Compound; Symmetry; System; Functional; Remark; Result; measured
orthorhombic B3AsP2; No. 36; -; QSGW with the vertex; -; "bandgap Eg (QSGW + vertex) 2.12 eV; lowest direct QP bandgap (QSGW incl. vertex correction) 2.15 eV"; -
diamond-cubic elemental silicon; -; C hopping between interstitial positions, q=0; CCSD(T) embedded in RPA+; The program warned of gap_may_close; activation energy for 3D migration 0.62 eV; -
orthorhombic ZnSiN2; Pna21; -; r2SCAN; -; "G 127 GPa; elastic modulus (E) 318 GPa"; -
tetragonal La5InSe4; No. 87; -; r²SCAN+SOC; -; calculated E_gap 0.00 eV; -
Sr2Au4In2Ga; I4/mmm; -; r2SCAN; -; calculated band gap with SOC 0.00 eV; -
tetragonal TmAu3; No. 139; -; r2SCAN; -; compression modulus 122 GPa; -
eringaite (calcium scandium silicate); -; -; r2SCAN; -; "pressure coefficient dω/dp of the highest optical phonon 4.8 cm-1/GPa; mode Grüneisen parameter of the highest-frequency phonon 0.70; lowest mode Grüneisen constant from 50 cm-1 upwards 0.38; bulk modulus B 144 GPa"; -
CuMg(SO4)2; P21/c; at 300 K; r2SCAN; -; "frequency at 50% cumulative lattice thermal conductivity 63 cm-1; frequency at 90% cumulative lattice thermal conductivity 192 cm-1"; -
triclinic C22H32N2O11; No. 1; -; r²SCAN+rVV10; -; VB1–VB2 splitting 0.01 eV; -
hexagonal close-packed argon; -; -; HSE06+D3; -; atomic volume 42.5 A^3/atom; -
monoclinic C8H6ClN2S2; No. 4; -; r²SCAN+rVV10; -; "average Bader volume of C 9.4 Å³; average Bader volume of H 6.3 Å³; average Bader volume of N 16.1 Å³; average Bader volume of S 22.1 Å³; average Bader volume of Cl 28.1 Å³"; -
rhombohedral Ca2Pt3O8; No. 166; -; HSE06; -; enthalpy of formation -1.41 eV/atom; -
monoclinic Tl3CuNb2Se12; No. 14; -; r²SCANh; -; enthalpy of formation -0.57 eV/atom; -
tetragonal Mg(BC4N4)2·2H2O; No. 122; -; r²SCAN+rVV10 shifted to the HSE06 gap; -; "absorption threshold for vertical transitions at α = 1 μm⁻¹ 7.35 eV; calculated optical absorption onset relative to Eg 0.05 eV; absorption threshold for vertical transitions at α = 10 μm⁻¹ 8.24 eV; absorption coefficient at 589 nm from direct transitions 0.00 per μm; ideal PCE at 0.5 μm absorber thickness (direct transitions only) 0.0 %"; -
tetragonal CaPu2Se4; No. 122; -; r2SCAN; -; "opposite-spin valence band edge below the VBM 0.64 eV; opposite-spin conduction band edge above the CBM 1.36 eV"; -
monoclinic ordered Cs0.4Rb0.6Br; No. 12; point defect Sr_Rb, crystallographic site 2a located at 0, 0, 0; r²SCAN+rVV10 with HSE06 band edges; -; "(+/0) defect level above the top of the valence band 4.99 eV; (+/0) defect level below the bottom of the conduction band 0.21 eV"; -
ZnAl3; R-3m; -; r2SCAN; -; enthalpy of formation 0.02 eV/atom; -
monoclinic BaGeS2; No. 14; conduction-band electrons; HSE06 + spin-orbit coupling; -; "thermopower at 900 K for a doping level of 1e+18 cm⁻³ -707 μV/K; thermopower at 900 K for a doping level of 1e+19 cm⁻³ -509 μV/K; thermopower at 900 K for a doping level of 1e+20 cm⁻³ -315 μV/K; thermopower at 900 K for a doping level of 1e+21 cm⁻³ -141 μV/K"; -
monoclinic La2ScAlS6; No. 14; -; r2SCAN; -; "rms atomic displacement of lanthanum per Cartesian direction at 0 K 0.038 Å; rms atomic displacement of scandium per Cartesian direction at 0 K 0.046 Å; rms atomic displacement of aluminum per Cartesian direction at 0 K 0.054 Å; rms atomic displacement of sulfur per Cartesian direction at 0 K 0.052 Å"; -
BiOCl on PbFI; -; -; HSE06 with r²SCAN's spin-orbit shift; -; "calculated band gap of the bottom layer 2.77 eV; calculated band gap of the top layer 3.51 eV"; -
triclinic C28H26N4O10S2; No. 2; -; HSE06; -; "calculated min. direct gap 2.63 eV; calculated band gap with SOC 2.63 eV"; -
monoclinic LiH3O2; No. 12; biaxially strained by +0.75% in the (001) plane; r²SCAN-L; -; calculated minimum direct band gap 5.356 eV; -
tetragonal ScPtAu2; No. 119; -; r2SCAN; -; "unscreened intraband plasma energy 4.72 eV; minimum principal-axis bare plasma energy ħω_p,min 4.36 eV; energy of the lowest plasmon mode 10.60 eV; interband transition threshold 0.55 eV; solar absorptance αs (opaque) 47 %; VLT (10 nm film) 17 %"; -
fcc copper; -; uniaxial [110] strain of +1%; GFN1-xTB (tight binding); -; atomic volume 14.0 A^3/atom; unstrained Cu (Fm-3m): volume 11.60 Å³/atom (diffraction)
YRuSi; Pnma; -; r2SCAN; metallic, and in good metals electrons carry most of the heat; "electronic heat conductivity λe at 300 K by the Wiedemann–Franz–Lorenz law 10 W/m-K; B/G ratio 2.51; longitudinal sound velocity 5.59 km/s; vt 2.85 km/s; mean sound velocity vm 3.19 km/s; ΘD 364 K; lower limit of lattice thermal conductivity 0.92 W/m-K"; -
tetragonal Sc3RuGa2; No. 123; -; r2SCAN; -; "interband imaginary permittivity ε″ at 3 eV 17; interband imaginary permittivity ε″ at 5 eV 9.5"; -
B2NP; R3m; +1.5% biaxial strain in the (0001) plane, other dimensions held; r2SCAN; -; calculated minimum direct band gap 1.450 eV; -
monoclinic Tl2HgBr8; No. 12; -; HSE06; -; "calculated min. direct gap 2.27 eV; calculated band gap with SOC 2.14 eV; calculated minimum direct band gap with spin-orbit coupling 2.16 eV"; -
cubic CaMgAg4; No. 216; -; r2SCAN; -; "G 24 GPa; elastic modulus (E) 64 GPa"; -
hexagonal dinickel phosphide; -; (0001) surface plane, top layer Ni3P2, then Ni3P; r2SCAN; -; WF 5.22 eV; -
orthorhombic CsLiBa2La4NF15; No. 65; -; r²SCAN+rVV10; -; enthalpy of formation -3.99 eV/atom; -
CrVO4-type iron(III) phosphate; -; -; r²SCAN+U; -; "max. atomic-sphere spin moment ms 3.98 Bohr magnetons; splitting between spin-up and spin-down bands averaged over the top 1 eV of filled states 0.031 eV; avg. spin splitting (CBM to CBM + 1 eV) 0.004 eV; energy difference E_non-AM − EAM between the most stable non-altermagnetic and altermagnetic orders 2.6 meV per magnetic atom"; FePO4 (Pnma): ordered moment 4.15 μB (for Fe, at 2 K, by neutron diffraction, on a powder)